[r2SCAN] TbErO₂(O₂) [#8]: atomic volume = 12.7 Å3/atom
[r2SCAN] Ba₂LaRuO₆ [#148]: atomic volume = 15.7 Å3/atom [lab value: Ba2LaRuO6 (P-1): volume 15.59 Å³/atom (diffraction)]
[r2SCAN] Ba₃Pt₇Au₂ [#166]: atomic volume = 20.8 Å3/atom
[PET-OMat-S (machine-learned potential)] Fe₂In [#164]: atomic volume = 14.8 Å3/atom
[MACE-MPA-0 (machine-learned potential)] SrV2O5 [Pmmn]: atomic volume = 14.4 Å3/atom
[r2SCAN] Eu₃Hf₃Sb₄ [#12]: atomic volume = 29.2 Å3/atom
[r2SCAN] PdAu₃In₂ [#12]: atomic volume = 18.9 Å3/atom
[HSE06] Pb2Ge3S2Se3 [R3m], at 0.5 GPa: atomic volume = 24.2 Å3/atom
[r2SCAN] MgHg₃S₄ [#160], +1.5% biaxial strain in the (11-20) plane: atomic volume = 25.6 Å3/atom
[HSE06] ZnN₆ [#5]: atomic volume = 14.9 Å3/atom
[r2SCAN-L] PdAuIn2 [P-3m1], -3% biaxial strain in the (0001) plane: atomic volume = 21.4 Å3/atom
[PET-OMAD-S (machine-learned potential)] YIn₂AlN₄ [#6]: atomic volume = 14.6 Å3/atom
[r2SCAN+rVV10] RbTlCl2F2 [Cmcm]: atomic volume = 25.2 Å3/atom
[r2SCAN] AlGa₃S₂Se₄ [#8]: atomic volume = 27.6 Å3/atom
[PBEsol] BaSrHfS4 [I4mm]: atomic volume = 26.0 Å3/atom
[r2SCAN] Co₄Be₂Ge₃ [#166]: atomic volume = 11.1 Å3/atom
[vdW-DF3-opt2] Ta₂V₂W₃ [#166]: atomic volume = 15.5 Å3/atom
[r2SCAN+U] Ba₂LaFe₃O₉ [#164]: atomic volume = 12.2 Å3/atom
[r2SCAN+U] YNiNbO₅ [#2]: atomic volume = 11.9 Å3/atom
[r2SCAN] Mg₃ZnO₄ [#166]: atomic volume = 9.4 Å3/atom
[r2SCAN+rVV10] Al4SnSb2Se [I-42m]: atomic volume = 27.9 Å3/atom
[r2SCAN] Pt₃PdSi₂ [#21]: atomic volume = 15.4 Å3/atom
[PET-OMat-S (machine-learned potential)] BaRu₂SiP [#107]: atomic volume = 20.6 Å3/atom
[r2SCAN] H-type La2Si2O7 [P-1]: atomic volume = 13.5 Å3/atom [lab value: volume 13.17 Å³/atom (diffraction)]
[r2SCAN] CrTi₂NbN₄ [#160]: atomic volume = 9.7 Å3/atom
[r2SCAN] Nb2CoRh [C2/m]: atomic volume = 14.9 Å3/atom
[r2SCAN+rVV10] Tl₂Ag₂TiS₄ [#121]: atomic volume = 28.4 Å3/atom
[r2SCAN+rVV10] WPdNi₂ [#119]: atomic volume = 12.6 Å3/atom
[r2SCAN+U+rVV10] Cs₃RbCr₂Br₉ [#164]: atomic volume = 34.6 Å3/atom
[r2SCAN+rVV10] TeSeI2 [Cm]: atomic volume = 37.3 Å3/atom
[PET-MAD-S 1.6 (machine-learned potential)] Li₂MgI₄ [#10]: atomic volume = 30.4 Å3/atom
[r2SCAN+SOC] MoV₂TaC₄ [#160]: atomic volume = 9.9 Å3/atom